r2SCAN+rVV10 gives (CH₆N₃)(BF₄) (R3m) a volume of 8.6 Å³/atom. Experimentally, (CH6N3)(BF4) (R3m) has a volume of 9.73 Å³/atom (diffraction).